Calculated properties

| Crystal | Space group | Case | Functional | Calculated E_gap [eV] | measured |
|---|---|---|---|---|---|
| NbTi2Si | P4_2/n | - | r2SCAN | 0.00 | - |
| Li2RhNpO6 | P21/c | - | HSE06 | 1.19 | - |
| InTe (indium monotelluride) | R-3m | - | HSE06 | 0.96 | InTe (tetragonal TlSe-type, I4/mcm): band gap = 0.4 eV (77 K, scanning tunnelling spectroscopy) |
| TcC4H6S4 | C2/m | - | r2SCAN+rVV10 | 1.72 | - |
| Sr2IO5 | C2 | - | HSE06 | 1.72 | - |
| ZrB12 | Fm-3m | +2% biaxial strain in the (001) plane | HSE06 | 0.00 | unstrained ZrB12 (Fm-3m): band gap = 0 eV (a metal, no gap) |
| Sn11C | P3m1 | - | HSE06 | 0.00 | - |
| GaSc3 | I4/mmm | - | r2SCAN | 0.00 | - |